Task: estimate the DFT-r2SCAN result for tetragonal Ir2MnZr3 (P4/mmm).
Answer: shortest Zr–Ir distance 2.82 angstrom and shortest Zr–Mn distance 2.91 angstrom

Q: What does DFT-r2SCAN give for monoclinic Au3GaInSb (P21/m)?
A: The Re εr at 633 nm wavelength is -25 and the imaginary permittivity ε″ at 633 nm is 22.

Task: estimate the DFT (LDA) result for antiperovskite Ba3OSn (Pm-3m).
Answer: atomic volume 30.7 Å³/atom
When Ba3OSn (Pm-3m) is measured, the volume is 32.34 Å³/atom (diffraction).

Q: What does DFT-HSE06 give for Ge(P) in orthorhombic P4Sr3 (Fdd2) (16b position, fractional coordinates 0.08, 0.5, 1.0)?
A: The (+/0) defect level above the top of the valence band is 0.30 eV, the (+/0) defect level below the bottom of the conduction band is 1.19 eV, the (0/-) defect level above the top of the valence band is 0.76 eV and the (0/-) defect level below the bottom of the conduction band is 0.74 eV.

Q: What does r2SCAN+rVV10 give for monoclinic RhS6Ta2 (20-1) (C2/m) (terminated by S over 2 S)?
A: The E_surf is 0.20 J m⁻².

Task: estimate the DFT-HSE06 result for the (As(N) + N(i)) complex in hexagonal GaN (remark: As_N–N_i(+3) has rearranged away from the named sites; shallow levels aren't counted).
Answer: highest stable charge state 3 e

Q: What does r2SCAN+U give for Cs4Mn3(AsF6)F9 (P21/m)?
A: The atomic volume is 18.3 Å³/atom.

Q: What does DFT-r2SCAN give for cubic RhSnV (F-43m)?
A: The phonon frequency ω of the mode with the highest Raman intensity is 199 cm-1, the percentage of the total Raman spectral area in the strongest line is 96, the Raman efficiency of the strongest peak is 38000 ×10⁻⁹ per cm per sr, the total Raman scattering efficiency S is 40000 ×10⁻⁹ per cm per sr and the average electronic dielectric constant is 29.81.

Q: What does DFT-r2SCAN give for neutral V(N) in tetragonal NSc2TiZn (P4/mmm) (30-atom supercell, elemental reference states)?
A: The formation enthalpy is 5.30 eV.

Q: What does DFT-HSE06 give for BaAlBO4 (Cm)?
A: The high-frequency relative permittivity is 2.77, the index of refraction is 1.66, the Δn is 0.026, the optical reflectivity at photon energies below Eg is 0.062 and the electronic part of the polarisability (αel) is 8.40 Å³ per formula unit.

Q: What does PBEsol+DMFT give for trigonal Hf2NbS10Zr2 (P3m1) (-0.5% biaxial strain parallel to (0001))?
A: The largest screened d-shell local moment in the paramagnetic phase is 0.260 μ_B, the maximum equal-time d-shell moment is 1.691 μ_B and the mass enhancement factor is 1.185.

Q: What does r2SCAN+U give for triclinic Fe5O24P6Sb (P1)?
A: The shear modulus μ is 44.7 GPa, the elastic modulus is 121 GPa, the Poisson coefficient is 0.36, the ρ is 3.64 g/cm3, the bulk modulus is 139 GPa and the elastic anisotropy index Aᵁ is 1.0.

Q: What does DFT-PBEsol give for the (100) surface of MgNd2Ni2 (P4/mbm) (3.7 Å film)?
A: The workfunction is 2.49 eV.

Q: What does DFT-HSE06 give for orthorhombic CuSbSeTe (Pnma)?
A: The computed band gap is 1.14 eV.

Q: What does HISS give for monoclinic Ag4Au4Cu2Mn (Cm)?
A: The DOS within ~0.4 eV of EF is 0.221 states/eV per atom, the spin polarisation near the Fermi level is -4.59 % and the largest on-site spin moment is 4.598 μ_B.

Task: estimate the DFT-PBEsol result for rhombohedral ordered Sn0.875Si0.125 (R3m) (+0.75% biaxial strain parallel to (11-20)).
Answer: DOS within ~0.2 eV of EF 0.084 states/eV per atom, total energy per atom referenced to zero strain 0.987 meV atom⁻¹ and average of the two in-plane principal stresses (tension taken as positive) 0.624 GPa